## Na$_2$MnInCl$_6$ (sodium manganese indium chloride) (space group R3)
HSE results
sizes of the largest moments within atomic spheres (Mn): 4.44 μB
sizes of the largest moments within atomic spheres (In): 0.31 μB

## FeAlF$_5$ (iron aluminum fluoride) (space group Immm)
HSE results
sizes of the largest moments within atomic spheres (Fe): 3.43 μB

## FeH$_2$Br$_5$ (space group P2$_1$/m)
HSE results
sizes of the largest moments within atomic spheres (Fe): 3.86 μB
sizes of the largest moments within atomic spheres (Br): 0.18 μB

## Rb$_2$MnU$_3$O$_{12}$ (rubidium manganese uranium oxide) (space group R$\bar{3}$m)
HSE results
sizes of the largest moments within atomic spheres (Mn): 2.61 μB

## Na2MnF4 (space group Pbam)
HSE results
sizes of the largest moments within atomic spheres (Mn): 4.24 μB

## Tb$_6$TcO$_{12}$ (terbium technetium oxide) (space group R$\bar{3}$)
HSE results
remark: 4f moments left out
sizes of the largest moments within atomic spheres (Tc): 0.57 μB

## Sc$_7$V$_9$O$_{24}$ (scandium vanadium oxide) (space group P1)
HSE results
sizes of the largest moments within atomic spheres (V): 1.57 μB

## CuNiS4 (space group C2/c)
HSE results
sizes of the largest moments within atomic spheres (Cu): 0.35 μB
sizes of the largest moments within atomic spheres (Ni): 0.12 μB

## (NH$_4$)$_2$Ni(H$_2$P$_2$O$_7$)$_2$·2H$_2$O (space group P$\bar{1}$)
HSE results
sizes of the largest moments within atomic spheres (Ni): 1.75 μB

## C$_5$H$_8$CuO$_5$ (space group P2$_1$/c)
HSE results
sizes of the largest moments within atomic spheres (Cu): 0.77 μB

## LiFeMoO$_4$Cl (space group P2$_1$/m)
HSE results
sizes of the largest moments within atomic spheres (Fe): 3.40 μB

## chromic fluoride (CrF$_3$) (space group P4/mbm)
HSE results
sizes of the largest moments within atomic spheres (Cr): 2.42 μB
measured: CrF3 (R-3c): ordered moment = 3 μB (for Cr, 4.2 K)

## Li$_4$CrGeO$_6$ (space group C2)
HSE results
sizes of the largest moments within atomic spheres (Cr): 1.68 μB

## manganese(II) orthophosphate (Mn$_3$(PO$_4$)$_2$) (space group P$\bar{1}$)
HSE results
sizes of the largest moments within atomic spheres (Mn): 4.22 μB

## NaTlMnI$_6$ (sodium thallium manganese iodide) (space group P312)
HSE results
sizes of the largest moments within atomic spheres (Mn): 4.59 μB

## BiMnGeO$_5$ (space group C2/c)
HSE results
sizes of the largest moments within atomic spheres (Mn): 3.32 μB

## Mg$_3$Fe$_4$Mo$_6$O$_{24}$ (magnesium iron molybdenum oxide) (space group P$\bar{1}$)
HSE results
sizes of the largest moments within atomic spheres (Fe): 3.38 μB
sizes of the largest moments within atomic spheres (Mo): 0.46 μB

## Tc$_2$Br$_3$F$_3$ (space group P2/c)
HSE results
sizes of the largest moments within atomic spheres (Tc): 0.99 μB

## C20H32Cl2CuN4O12 (space group P-1)
HSE results
sizes of the largest moments within atomic spheres (Cu): 0.81 μB

## GdFeO4 (space group I41/amd)
HSE results
sizes of the largest moments within atomic spheres (Gd): 6.90 μB
sizes of the largest moments within atomic spheres (Fe): 2.33 μB

## Cr$_4$OF$_{11}$ (space group P2)
HSE results
sizes of the largest moments within atomic spheres (Cr): 2.43 μB
sizes of the largest moments within atomic spheres (O): 0.50 μB

## CaLaCoFeO$_6$ (space group Pc)
HSE results
sizes of the largest moments within atomic spheres (Fe): 3.88 μB
sizes of the largest moments within atomic spheres (Co): 1.41 μB

## NiPtO$_4$ (nickel platinum oxide) (space group Cmmm)
HSE results
sizes of the largest moments within atomic spheres (Ni): 1.44 μB
sizes of the largest moments within atomic spheres (Pt): 0.47 μB
sizes of the largest moments within atomic spheres (O): 0.30 μB

## Ba3SrCo4O12 (space group Pmm2)
HSE results
sizes of the largest moments within atomic spheres (Co): 0.99 μB

## ericlaxmanite (Cu$_4$O(AsO$_4$)$_2$)
HSE results
sizes of the largest moments within atomic spheres (Cu): 0.77 μB
sizes of the largest moments within atomic spheres (O): 0.18 μB

## LiLa$_2$PtO$_6$ (lithium lanthanum platinum oxide) (space group P2$_1$/c)
HSE results
sizes of the largest moments within atomic spheres (Pt): 0.36 μB
sizes of the largest moments within atomic spheres (O): 0.11 μB

## CsK$_2$ZrCl$_8$ (cesium potassium zirconium chloride) (space group P2/m)
HSE results
sizes of the largest moments within atomic spheres (Cl): 0.31 μB

## MgNiMnO(PO$_4$)$_2$ (space group Pnma)
HSE results
sizes of the largest moments within atomic spheres (Mn): 2.37 μB
sizes of the largest moments within atomic spheres (Ni): 1.70 μB

## Ag$_2$HgMnCl$_6$ (silver mercury manganese chloride) (space group R3)
HSE results
sizes of the largest moments within atomic spheres (Mn): 4.45 μB

## SrCo$_2$SbF$_8$ (space group P$\bar{1}$)
HSE results
sizes of the largest moments within atomic spheres (Co): 2.28 μB

## CuTi$_2$O$_2$(PO$_4$)$_2$ (space group P2$_1$/c)
HSE results
sizes of the largest moments within atomic spheres (Cu): 0.78 μB

## double perovskite Ba2NiMoO6 (space group Fm-3m)
HSE results
sizes of the largest moments within atomic spheres (Ni): 1.74 μB
measured: ordered moment = 2.04 μB (for Ni, by neutron diffraction, on a powder)